Computed values

Calculations on IrPd7Pt4 (space group P-3m1) with r2SCAN yield a net magnetization of 0.2 Bohr magnetons per atom. With r2SCAN, we obtain for CaAs3 (space group P-1) a net magnetization of 0.0 Bohr magnetons per atom. Calculations on the (010) face of ZnVO3 (space group Cmcm) (5.1 Å thick) with r2SCAN+rVV10 yield a net magnetization of 0.2 Bohr magnetons per atom. With HSE06, we obtain for BaZn2O3 (space group Immm) a net magnetization of 0.0 Bohr magnetons per atom. Calculations on TiIn2 (space group I4_1/amd) with r2SCAN (remark: the magnetic order is undecided) yield a net magnetization of 0.0 Bohr magnetons per atom. With r2SCAN+rVV10, we obtain for CaCuMnTe3 (space group P21/m) a net magnetization of 0.7 Bohr magnetons per atom. With r2SCAN+rVV10, we obtain for Fe2WCSn (space group P4/mmm) ((001) in-plane biaxial strain of +1%) a net magnetization of 0.8 Bohr magnetons per atom. Calculations on Ba2MnHfTe5 (space group Cmc21) with r2SCAN+rVV10 yield a net magnetization of 0.0 Bohr magnetons per atom. Calculations on Sc4RuBi (space group C2/c) with r2SCAN yield a net magnetization of 0.1 Bohr magnetons per atom. With LDA, we obtain for barium hexaferrite (space group P6_3/mmc) (remark: in its own antiferromagnetic order) a net magnetization of 0.0 Bohr magnetons per atom. When it is measured, the saturation moment per atom is 0.625 μB (M-type hexaferrite, low temperature). Calculations on ScZr9Al2 (space group P4/mmm) with r2SCAN yield a net magnetization of 0.0 Bohr magnetons per atom. Calculations on FeNi2 (space group I4/mmm) with r2SCAN yield a net magnetization of 1.4 Bohr magnetons per atom. As measured, FeNi2 (alloy, Fm-3m) has a saturation moment per atom of 1.444 μB (2 K, SQUID).